Simulation summary

We ran r²SCAN+rVV10 on NbV3Ni2 (Fmm2) and found that its theoretical bandgap energy is 0.00 eV.
We ran HSE06 hybrid DFT on KTl2F3 (Immm) and found that its theoretical bandgap energy is 3.82 eV.
We ran r²SCAN+rVV10 on Hf4ZnBi2 (I4/mmm) and found that its theoretical bandgap energy is 0.00 eV.
We ran HSE06 hybrid DFT on AuInI4 (I-4) and found that its theoretical bandgap energy is 2.62 eV.
We ran HSE06+D3(BJ) on Zr3TaS8 (R-3m) and found that its theoretical bandgap energy is 0.00 eV.
We ran HSE06 hybrid DFT on Ba(SCN)Cl·H2O (Pnma) and found that its theoretical bandgap energy is 6.13 eV.
When Fe2BiNbO6 (R3) is calculated with r²SCAN+rVV10, the theoretical bandgap energy is 0.53 eV.
When Sc3Pt4Zn2 (C2/m) is calculated with HISS+SOC, the theoretical bandgap energy is 0.00 eV.
When Sr3ZnCoO6 (C2/c) is calculated with HSE06 hybrid DFT, the theoretical bandgap energy is 2.87 eV.
When Pt3InSn (R-3m) is calculated with r2SCAN meta-GGA, the theoretical bandgap energy is 0.00 eV.
When La4MoSeS2Te8 (Cm) is calculated with HSE06+D3(BJ), the theoretical bandgap energy is 0.00 eV.
We ran HSE06 hybrid DFT on Y2In3UTe6 (C2/m) and found that its theoretical bandgap energy is 0.38 eV.
When RbInO2 (R3m) is calculated with optB86b-vdW, the theoretical bandgap energy is 2.19 eV.
When AgCuV2O6 (C2/c) is calculated with HSE06 hybrid DFT, the theoretical bandgap energy is 2.00 eV.
When Tl2PbPuS4 (P2/m) is calculated with r²SCAN+rVV10, the theoretical bandgap energy is 0.13 eV.
We ran r2SCAN meta-GGA on MgIr6Si4 (P-6m2) and found that its theoretical bandgap energy is 0.00 eV.
When Bi2OF4 (C2/c) is calculated with HSE06 hybrid DFT, the theoretical bandgap energy is 5.70 eV.
When SnF4 (I4_1/a) is calculated with HSE06 hybrid DFT, the theoretical bandgap energy is 5.74 eV.
When Co5Zn2SiB2 (P4/mbm) is calculated with r2SCAN meta-GGA, the theoretical bandgap energy is 0.00 eV.
We ran DFT-LDA on K2PtP2 (Cmcm) and found that its theoretical bandgap energy is 0.19 eV.
When Ca3F7 (C2/m) is calculated with HSE06 hybrid DFT, the theoretical bandgap energy is 3.15 eV.
In experiments on Bi2MgO6 (P42/mnm), the band gap is 1.66 eV (trirutile, powder, UV-Vis diffuse reflectance). We ran GW (G0W0@HSE06) on Bi2MgO6 (P4_2/mnm) and found that its theoretical bandgap energy is 1.59 eV.
When Fe2(S2)(SO4)2·22H2O (P-1) is calculated with HSE06+D3, the theoretical bandgap energy is 1.81 eV.
We ran HSE06 hybrid DFT on YZn2Ga2 (Fmmm) and found that its theoretical bandgap energy is 0.00 eV.
When La2Y2GePTe2 (P2/m) is calculated with optPBE-vdW, the theoretical bandgap energy is 0.00 eV.
When Hf6NiBi2 (P-62m) is calculated with r2SCAN meta-GGA, the theoretical bandgap energy is 0.00 eV.
We ran DD-r²SCANH+SOC on ordered WS1.5Se0.5 (R3m) and found that its theoretical bandgap energy is 1.23 eV.
We ran MGGAC on Y8Au (P-62m) and found that its theoretical bandgap energy is 0.00 eV.
When Na2Pt3Al9 (Cmcm) is calculated with r2SCAN meta-GGA, the theoretical bandgap energy is 0.00 eV.
We ran r2SCAN meta-GGA on LuGeO3Cl (C2/m) and found that its theoretical bandgap energy is 4.76 eV.
When Na2PtH6 (Fm-3m) is calculated with r2SCAN meta-GGA, the theoretical bandgap energy is 3.98 eV.
Experiment gives Sr2ZnSn2OS6 (P-421m) a band gap of 3.52 eV (tetragonal). We ran HSE06 with spin-orbit coupling on Sr2ZnSn2OS6 (P-42_1m) (geometry optimized with r2SCAN) and found that its theoretical bandgap energy is 3.12 eV.